First-principles data

amorphous Al2O3, Cl on O's site by HSE06 hybrid DFT (remark: this method failed its lab check; a learned potential made the glass; the carrier often lies away from the defect) => standard deviation over sites of the +1/0 transition level above the valence band edge 0.17 eV, standard deviation over sites of the 0/-1 transition level above the valence band edge 0.18 eV, standard deviation over sites of the +1/-1 transition level above the valence band edge 0.10 eV
monoclinic LaThN2I (P21/m) by r2SCAN+rVV10 shifted to the HSE06 gap => static index of refraction (electronic only) 2.35, electronic dielectric constant 5.53, real refractive index (589 nm) 2.46, double refraction at long wavelengths 0.137, 589 nm birefringence 0.164, Abbe coefficient 16
monoclinic hexaindium heptasulfide (P21/m) by vdW-DF3-opt2 => length of lattice vector a 9.139 Å, b lattice parameter 3.906 Å, unit cell dimension c 17.195 Å, angle β between lattice vectors a and c 101.75 °; vs lab value: a = 9.088 Å (on the paper's own axes)
triclinic C12H8O4 (P-1) by r2SCAN+rVV10 => energy above hull (E_hull) 167 meV atom⁻¹, cohesive energy (E_coh) 5.47 eV atom⁻¹, theoretical density 1.65 g/cc
trigonal lutetium oxysulfide (P-3m1) by r2SCAN meta-GGA => root-mean-square displacement of Lu along one axis at 298 K 0.062 Å, root-mean-square displacement of O along one axis at 298 K 0.071 Å, root-mean-square displacement of S along one axis at 298 K 0.071 Å
monoclinic Zr3CN2 (Cm) by r2SCAN meta-GGA => resistivity ρ at 300 K 95.3 μΩ·cm
orthorhombic Ba2MgSb2 (Ibam), 600 K by r2SCAN+rVV10 => phonon frequency at 50% of cumulative κ_lat (grain size 100 nm) 38 cm-1, phonon frequency at 90% of cumulative κ_lat (grain size 100 nm) 91 cm-1
K2TiO2Se (Cmcm) by r2SCAN+rVV10 => theoretical density 3.33 g/cc, formation energy ΔEcp relative to the most competing phases 16 meV atom⁻¹, cohesive energy (E_coh) 4.87 eV atom⁻¹
orthorhombic Rb2GeAs2 (Ibam) by r2SCAN+rVV10 shifted to the HSE06 gap => static index of refraction (electronic only) 2.52, electronic dielectric constant 6.37, real refractive index (589 nm) 3.02, double refraction at long wavelengths 0.402, 589 nm birefringence 0.482, direct absorption onset at α = 1 μm⁻¹ 1.93 eV
tetragonal Ti3Mn2Co (P4/mmm) by r2SCAN meta-GGA => interband part of Im ε(ω) at a photon energy of 3 eV 25, interband part of Im ε(ω) at a photon energy of 5 eV 11
cubic LiCdBi (F-43m) by r2SCAN+D4 => net spin moment 0.00 μB per atom
calomel (mercury(I) chloride) by r2SCAN+rVV10 => energy above hull (E_hull) 0.0 meV atom⁻¹, cohesive energy (E_coh) 1.77 eV atom⁻¹, theoretical density 7.32 g/cc, ΔHf (incl. SOC) -0.729 eV atom⁻¹; vs lab value: cohesive energy = 631.21 kJ/mol for Hg2Cl2 (enthalpy of atomisation at 298 K), density = 7.15 g/cm³ (298 K), formation enthalpy = -264.9 kJ/mol for Hg2Cl2, or -0.6864 eV/atom (calomel, tetragonal, 298 K)
monoclinic Rb3Tl3CrBr8 (C2/m) by r2SCAN+U+rVV10 => ΔEf -1.32 eV atom⁻¹
cubic Ca6HfO8 (Fm-3m), calcium vacancy defect (VCa) by r2SCAN with HSE06 band edges => spectral width of the emission at room temperature (e⁻ capture, initial q = -1) 0.65 eV
epidote (Ca2FeAl2Si3O12(OH)) by r2SCAN+U => mh* at 3° from [101] 8.0 m₀, mh* at 11° from [10−1] 36 m₀
rhombohedral CaSi(BO3)2 (R-3), oxygen vacancy defect (VO) by r2SCAN with HSE06 band edges => ZPL energy for electron capture by the +1 charge state 4.10 eV, E_rel (e⁻ capture at q = +1) 1.97 eV, average phonon energy ⟨ħω⟩ for electron trapping at a defect of charge +1 82 meV, Huang–Rhys factor S (lower bound, electron capture, q = +1) 23.9, classical activation energy for non-radiative electron capture by a centre of charge +1 0.58 eV, PL band maximum ħω_max for radiative capture of a CBM electron in charge state +1 2.13 eV
monoclinic Mg2ZnTe3 (Cc), lithium replacing magnesium (LiMg), Wyckoff 4a (0, 0.08, 0), at the chemical potential limit that most favors the defect by r2SCAN+rVV10 with HSE06 band edges (remark: further charges may be stable) => formation energy in the 0 charge state with the Fermi level at the valence band maximum 0.96 eV, formation energy in the -1 charge state with the Fermi level at the valence band maximum 1.49 eV
monoclinic CaPtF5 (C2/c) by r2SCAN and HSE06 => highest longitudinal-optic (LO) polar mode frequency 668 cm-1
MgPb4 (P-3m1) by r2SCAN+rVV10 => net spin moment 0.00 μB per atom
RbYbP4O12 (P21/c) by r2SCAN meta-GGA => atomic volume 13.2 Å³/atom; vs lab value: volume = 13.08 Å³/atom (296 K, diffraction)
rhombohedral Ni2ScSbO6 (R3) by r2SCAN+U => atomic volume 10.9 Å³/atom
rhombohedral Ca2Y2Zn3 (R-3m) by r2SCAN meta-GGA => n(Y 4d) per atom summed over filled states 2.7, EF-referenced center of mass of the occupied Y 4d partial DOS -1.54 eV, n(Zn 3d) per atom summed over filled states 10, EF-referenced center of mass of the occupied Zn 3d partial DOS -7.20 eV
tetragonal LaAg3Zn (I4mm) by r2SCAN meta-GGA => orbital-resolved DOS at EF for La 5d (eV⁻¹ per La atom) 1.18, orbital-resolved DOS at EF for La 4f (eV⁻¹ per La atom) 0.14, orbital-resolved DOS at EF for Ag 4d (eV⁻¹ per Ag atom) 0.043, orbital-resolved DOS at EF for Zn 3d (eV⁻¹ per Zn atom) 0.010
tetragonal ordered CdS0.6Se0.4 (I-4m2) by DFT-LDA => atomic volume 24.9 Å³/atom
monoclinic RbLiZnO2(110) surface (C2/m), t_film = 12.7 Å by HSE03 => computed minimum direct band gap 2.692 eV
Ba2ZnN2 (I4/mmm), C on N's site by r2SCAN with HSE06 band edges => (0/+) donor level above the valence band 0.52 eV, (0/+) donor level below the conduction band 0.76 eV, (-/0) acceptor level above the valence band 0.93 eV, (-/0) acceptor level below the conduction band 0.35 eV
Ag2SiP2 (I-42d) by r2SCAN meta-GGA => mean LO phonon frequency ωLO 39 meV
LaRuF6 (Fm-3m) by r2SCAN meta-GGA => energy above hull (E_hull) 116 meV atom⁻¹, cohesive energy (E_coh) 5.00 eV atom⁻¹, theoretical density 3.65 g/cc
PtGe2 (Pnnm), +3.6% uniaxial strain along [001] by r2SCAN+SOC => mean density of states in a window of roughly ±0.2 eV centred on EF 0.422 states/eV per atom
tetragonal Co4Pt3Pd2Ni(110) surface (P4/mmm), t_film = 5.6 Å by HSE06 hybrid DFT (remark: doubtful: the cells may be in different spin or electronic states, so their differences needn't come from the stated change) => net spin moment 1.22 μB per atom
scheelite-type yttrium arsenate by r2SCAN meta-GGA => single-crystal elastic constant C11 278 GPa, single-crystal elastic constant C12 130 GPa, single-crystal elastic constant C13 101 GPa, single-crystal elastic constant C33 228 GPa, single-crystal elastic constant C44 71.9 GPa, single-crystal elastic constant C66 98.8 GPa
hexagonal NiCuSi (P63/mmc) by r2SCAN meta-GGA => Re(ε) at 633 nm 0.41, imaginary permittivity ε″ at 633 nm 15